{"formula": "RuZn3", "sg": "I4/mmm, #139", "xc": "PBEsol+DMFT", "Sommerfeld coefficient [mJ/(mol K²)]": 5.012}
{"formula": "B20 CrGe", "sg": "P213, #198", "xc": "PBEsol+DMFT", "Sommerfeld coefficient [mJ/(mol K²)]": 13.342}
{"formula": "MgV2O4", "sg": "Fd-3m, #227", "case": "in the MgCo2O4 lattice", "xc": "PBEsol+DMFT", "Sommerfeld coefficient [mJ/(mol K²)]": 134.96}
{"formula": "cubic Laves phase LaCo2", "xc": "PBEsol+DMFT", "Sommerfeld coefficient [mJ/(mol K²)]": 19.704}
{"formula": "MoWO3", "sg": "R3c, #161", "xc": "PBEsol+DMFT", "Sommerfeld coefficient [mJ/(mol K²)]": 0.810}
{"formula": "(110)-oriented Zr2FePd surface", "sg": "P4/mmm, #123", "case": "6.8 Å thin film", "xc": "PBEsol+DMFT", "Sommerfeld coefficient [mJ/(mol K²)]": 12.844}
{"formula": "CaFeC", "sg": "P4/nmm, #129", "xc": "PBEsol+DMFT", "Sommerfeld coefficient [mJ/(mol K²)]": 3.957}
{"formula": "KRuO3", "sg": "Pm-3m, #221", "xc": "PBEsol+DMFT", "Sommerfeld coefficient [mJ/(mol K²)]": 13.905}
{"formula": "Sc2MoAl2Ga", "sg": "C2/m, #12", "xc": "PBEsol+DMFT", "Sommerfeld coefficient [mJ/(mol K²)]": 12.828}
{"formula": "NiZnAs", "sg": "P4/nmm, #129", "xc": "PBEsol+DMFT", "Sommerfeld coefficient [mJ/(mol K²)]": 3.420}
{"formula": "RhSbTe", "sg": "Pmn21, #31", "xc": "PBEsol+DMFT", "Sommerfeld coefficient [mJ/(mol K²)]": 1.137}
{"formula": "MoNO5", "sg": "C2/c", "case": "at 4 GPa", "xc": "PBEsol+DMFT", "Sommerfeld coefficient [mJ/(mol K²)]": 17.206}
{"formula": "RuSi2", "sg": "P4/mmm, #123", "xc": "PBEsol+DMFT", "Sommerfeld coefficient [mJ/(mol K²)]": 1.926}
{"formula": "CoPtSe4", "sg": "P2/m, #10", "case": "+3% strain along [010], no Poisson relaxation", "xc": "PBEsol+DMFT", "Sommerfeld coefficient [mJ/(mol K²)]": 4.392}
{"formula": "NbPtSe2Te2", "sg": "P-3m1, #164", "xc": "PBEsol+DMFT", "Sommerfeld coefficient [mJ/(mol K²)]": 8.376}
{"formula": "Ni4SnSb", "sg": "P4mm, #99", "case": "+4.5% shear, axes [001] and [110]", "xc": "PBEsol+DMFT", "Sommerfeld coefficient [mJ/(mol K²)]": 13.158}
{"formula": "Rh3Co4Pt", "sg": "Pmm2, #25", "xc": "PBEsol+DMFT", "Sommerfeld coefficient [mJ/(mol K²)]": 112.00}
{"formula": "ScZrCoZn", "sg": "P4mm, #99", "case": "+3% shear, axes [001] and [100]", "xc": "PBEsol+DMFT", "Sommerfeld coefficient [mJ/(mol K²)]": 14.344}
{"formula": "1T-TiTe2", "sg": "P-3m1", "case": "+4.5% shear strain between [1-100] and [0001]", "xc": "PBEsol+DMFT", "Sommerfeld coefficient [mJ/(mol K²)]": 3.819}
{"formula": "Ti2ZnO", "sg": "Cmcm", "xc": "PBEsol+DMFT", "Sommerfeld coefficient [mJ/(mol K²)]": 10.772}
{"formula": "Hf2ZrNbS8", "sg": "P3m1, #156", "case": "under 8 GPa", "xc": "PBEsol+DMFT", "Sommerfeld coefficient [mJ/(mol K²)]": 7.18}
{"formula": "Nb6SeS", "sg": "Pm-3, #200", "xc": "PBEsol+DMFT", "Sommerfeld coefficient [mJ/(mol K²)]": 10.264}
{"formula": "infinite-layer SrCuO2", "case": "under uniaxial strain of +2.4% in the [110] direction", "xc": "PBEsol+DMFT", "Sommerfeld coefficient [mJ/(mol K²)]": 2.568}
{"formula": "BaNi2P2", "sg": "I4/mmm, #139", "case": "+3.6% biaxial (001) strain at constant perpendicular cell length", "xc": "PBEsol+DMFT", "Sommerfeld coefficient [mJ/(mol K²)]": 9.195}
{"formula": "Co5BSi2", "sg": "I4/mcm, #140", "xc": "PBEsol+DMFT", "Sommerfeld coefficient [mJ/(mol K²)]": 47.712}
{"formula": "Ti2Mn2Pd2AlGe", "sg": "P-4m2", "xc": "PBEsol+DMFT", "Sommerfeld coefficient [mJ/(mol K²)]": 20.136}
{"formula": "NiSbSn", "sg": "R-3m, #166", "case": "-1.5% biaxial (0001) strain at constant perpendicular cell length", "xc": "PBEsol+DMFT", "Sommerfeld coefficient [mJ/(mol K²)]": 4.008}
{"formula": "TaMoAuAl5", "sg": "Pmm2, #25", "xc": "PBEsol+DMFT", "Sommerfeld coefficient [mJ/(mol K²)]": 5.496}
{"formula": "Zr2NiAg", "sg": "Fm-3m", "xc": "PBEsol+DMFT", "Sommerfeld coefficient [mJ/(mol K²)]": 13.980}
{"formula": "Cu3Au-type TiIr3", "xc": "PBEsol+DMFT", "Sommerfeld coefficient [mJ/(mol K²)]": 6.280}
{"formula": "ZnV2S6", "sg": "C2/m", "xc": "PBEsol+DMFT", "Sommerfeld coefficient [mJ/(mol K²)]": 13.545}
{"formula": "NbS2", "sg": "R-3m, #166", "case": "(0001) in-plane biaxial strain of -0.5%", "xc": "PBEsol+DMFT", "Sommerfeld coefficient [mJ/(mol K²)]": 4.938, "experiment": "NbS2 (P63/mmc): Sommerfeld coefficient = 18.39 mJ/(mol K²) (below 10 K, from the heat capacity, on a polycrystal)"}